Simulation summary

## In2BP3 (100) surface (space group I-4m2), 3.7 Å thick
sX-LDA results
calculated E_gap: 0.85 eV

## Ba2Pd2Si (space group Fdd2)
r2SCAN results
rigidity modulus: 16.8 GPa
Young's modulus: 45.3 GPa
Poisson's ratio (μ): 0.34
volumetric mass density: 6.61 g/cm3
bulk modulus B: 45.7 GPa
universal elastic anisotropy (AU): 1.1

## YbCeS3 (space group Cmcm)
r2SCAN results
magnetization M: 0.00 μB/atom

## Ca3GeS4 (space group Pmm2)
r2SCAN results
effective mass of electrons: 0.48 m0

## ordered KTa0.5Nb0.5Te2 (space group P-6m2)
HSE06 results
calculated E_gap: 0.91 eV

## orthorhombic perovskite strontium zirconium oxide (space group Pnma), mobile holes (h⁺)
HSE06+SOC results
Seebeck coefficient at 600 K and a carrier concentration of 1e+18 cm⁻³: 860 μV/K
Seebeck coefficient at 600 K and a carrier concentration of 1e+19 cm⁻³: 661 μV/K
Seebeck coefficient at 600 K and a carrier concentration of 1e+20 cm⁻³: 463 μV/K
Seebeck coefficient at 600 K and a carrier concentration of 1e+21 cm⁻³: 266 μV/K

## OsNaF6 (space group R-3m)
vdW-DF-C09 results
formation energy: -2.23 eV per atom

## SiO2 (space group Ia-3)
HSE06 results
calculated min. direct gap: 7.84 eV
expt.: SiO2 (P42/mnm): optical gap 8.75 eV (single crystal, 290 K, optical absorption threshold)